DFT results

According to DFT-r2SCAN, rhombohedral BaCuNi2 [R3m] has an absorption of a small sphere in water (400 to 700 nm) of 18 μm²/μm³ and an absorption of a small sphere in water (700 to 1350 nm) of 5.2 μm²/μm³.
At the r²SCAN+U level, TiNbO4 [P21212] shows a density of 5.02 g/cm³.
According to r²SCAN+U, trigonal CeNiNpO6 [P-31c] has an electron density of states mass of 40 m_e, an effective density of conduction states at 300 K of 6.4e+21 per cm³, a distance to the next conduction band of its spin of 0.00 eV, a distance to the conduction bottom of the other spin of 0.05 eV, a hole density of states mass of 37 m_e and an effective density of valence states at 300 K of 5.6e+21 per cm³.
According to DFT-r2SCAN, rhombohedral AlGaLa4Zn2 [R-3m] has an interband ε2 (0.5 eV) of 63, an interband ε2 (0.75 eV) of 36, an interband ε2 (1 eV) of 36, an interband ε2 (1.25 eV) of 39, an interband ε2 (1.5 eV) of 34 and an interband ε2 (2 eV) of 24.
According to optB86b-vdW, CaV2O6 [C2/m] has a formation energy of -2.8 eV per atom. As measured, CaV2O6 (C2/m) has a formation enthalpy of -2329.3 kJ/mol (single crystal, 298 K).
According to DFT-r2SCAN, a self-trapped electron in full-Heusler Fe2SiTi (remark: no self-trapped carrier was found) has a trapping energy of 0.00 eV.
At the r²SCAN+U level, monoclinic AsCrLi4O6 [C2] shows an energy above hull of 59 meV/atom and a density of 4.10 g/cm³.
At the DFT-PBEsol level, cubic CoCuIrNb [F-43m] shows a volume of 13 Å³ per atom.
According to r²SCAN+U, trigonal CoIrO6Pt [P-31c] has a states at the Fermi level per eV per atom of its element (Co 3d) of 0.059, a states at the Fermi level per eV per atom of its element (Pt 5d) of 0.24, a states at the Fermi level per eV per atom of its element (Ir 5d) of 0.22 and a states at the Fermi level per eV per atom of its element (O 2p) of 0.14.
At the DFT-r2SCAN level, Mo2FeNi3 [P63/mmc] shows a width of hyperbolic range of 0.00 eV and a mean interband ε2 from 800 to 2500 nm of 56.
According to DFT-r2SCAN, La8Zn2Ge [C2/m] (remark: metallic, and in good metals electrons carry most of the heat) has a bulk over shear modulus of 3.00, a longitudinal sound speed of 2.77 km/s, a transverse sound speed of 1.33 km/s, a mean sound speed of 1.50 km/s, a Debye temperature of 142 K and a minimum lattice thermal conductivity of 0.31 W/(m K).
According to DFT-r2SCAN, tetragonal Ag9Al2Sn [P4/mmm] has a bulk modulus of 99 GPa.
At the DFT-r2SCAN level, Co2NiInN [P4/mmm] shows a quadrupole coupling size (Ni) of 14.7 MHz, a highest NQR line (Ni) of 7.34 MHz, a field gradient Vzz (In) of -0.80 ×10²¹ V/m², a field gradient's asymmetry (In) of 0.00, a quadrupole coupling size (In) of 15.0 MHz and a highest NQR line (In) of 2.49 MHz.
According to DFT-r2SCAN, sulvanite copper niobium sulfide has a r2SCAN gap without the coupling of 1.83 eV.
According to SevenNet-l3i5 (machine-learned potential), tetragonal CoGeLa [P4/nmm] has a volume of 21 Å³ per atom. Experiment gives it a volume of 20.60 Å³/atom (diffraction).
At the r²SCAN+rVV10 level, a dilute Ir solute in diyttrium carbide electride (remark: it replaces C) shows a heat of solution at saturation of 1.66 eV and a change of volume of 14.1 Å³ per solute atom.
According to DFT-r2SCAN, K3YbSi2O7 [P63/mcm] has a mean Bader basin volume (K) of 19.3 Å³, a mean Bader basin volume (Yb) of 12.5 Å³, a mean Bader basin volume (Si) of 2.8 Å³ and a mean Bader basin volume (O) of 16.8 Å³.
According to r²SCAN+rVV10, orthorhombic AmCsMnSe3 [Cmcm] has a nearest neighbours (Mn–Se) of 2.48 Å, a nearest neighbours (Am–Se) of 2.93 Å and a nearest neighbours (Cs–Se) of 3.61 Å.
According to r²SCAN+U, CuTeF6 [Cc] has a mean Bader charge (Cu) of 1.44 e, a mean Bader charge (Te) of 2.82 e and a mean Bader charge (F) of -0.71 e.
At the rev-vdW-DF2 level, monoclinic Pt3S8Sn [C2/m] (+2.4% isotropic strain within the (100) plane) (remark: doubtful: the gap is so narrow that the bands may be inverted) shows an electron effective mass of 0.35 electron masses.
At the DFT-r2SCAN level, the 119Sn Mössbauer spectrum of tetragonal Ga2SnTi5 [I4/mcm] shows an isomer shift against CaSnO3 or SnO2 (Sn) of 1.63 mm/s, a quadrupole splitting (Sn) of -0.23 mm/s, a field gradient Vzz (Sn) of 2.82 ×10²¹ V/m² and a field gradient's asymmetry (Sn) of 0.00.
According to PBEsol+DMFT, tetragonal DyRuSi3 [I4mm] has a largest lasting moment of a d shell in the paramagnet of 0.042 μB, a largest instantaneous moment of a d shell of 1.379 μB and a mass enhancement of the quasiparticles of 1.033.
At the r²SCAN + SOC level, holes in InCl [Cmcm] shows a Seebeck coefficient at 600 K (doping 1e+18 per cm³) of 546 μV/K, a Seebeck coefficient at 600 K (doping 1e+19 per cm³) of 348 μV/K, a Seebeck coefficient at 600 K (doping 1e+20 per cm³) of 160 μV/K and a Seebeck coefficient at 600 K (doping 1e+21 per cm³) of 28 μV/K.
At the DFT-r2SCAN level, monoclinic CrFe5 [C2/m] shows a mean Bader charge (Cr) of 0.45 e and a mean Bader charge (Fe) of -0.09 e.
According to DFT-r2SCAN, orthorhombic CaO5Ti2 [Pmmn] (calculated at 300 K) has a lattice thermal conductivity within one 100 nm grain (a) of 7.2 W/(m K), a lattice thermal conductivity within one 100 nm grain (b) of 4.2 W/(m K) and a lattice thermal conductivity within one 100 nm grain (c) of 3.4 W/(m K).
According to r²SCAN+rVV10, orthorhombic Ba2InLaS5 [Cmc21] (calculated at 600 K) has a lattice thermal conductivity of 0.73 W/(m K), an isotopically pure lattice thermal conductivity of 0.73 W/(m K), a lattice thermal conductivity in 100 nm grains of 0.66 W/(m K), a lattice thermal diffusivity of 0.49 mm²/s, an isochoric heat capacity of 1.48 MJ/(m³ K) and a heat capacity weighted anharmonic linewidth percent of frequency of 6.6.
At the DFT-HSE06 level, Ta2W2Cu [C2/m] (on the lattice of Ta2W2Mo) shows a density of states within about 0.2 eV of the Fermi level of 0.710 states/eV per atom.
At the rVV10 level, orthorhombic CoMnNi4 [Pmm2] shows a density of states within about 0.2 eV of the Fermi level of 1.434 states/eV per atom, a spin polarisation near the Fermi level of -34.36 % and a largest spin moment on one atom of 2.945 μB.
According to DFT-r2SCAN, CoPd5 [Cmmm] has a bulk modulus of 180 GPa.
At the DFT-HSE06 level, cubic Mg6O8Ti [P4332] shows a calculated least direct gap of 5.26 eV, a density of 3.62 g/cm³ and an energy above competing phases of 50 meV/atom.
At the AM05 level, the (010) facet of orthorhombic gallium tantalate [Pna21] (slab thickness = 13.9 Å) (remark: doubtful: it includes the strain energy of another functional's geometry) shows a surface energy of 1.6 J/m².
At the DFT-r2SCAN level, orthorhombic AlMgNi [Imma] shows a width of hyperbolic range of 0.00 eV and a mean interband ε2 from 800 to 2500 nm of 35.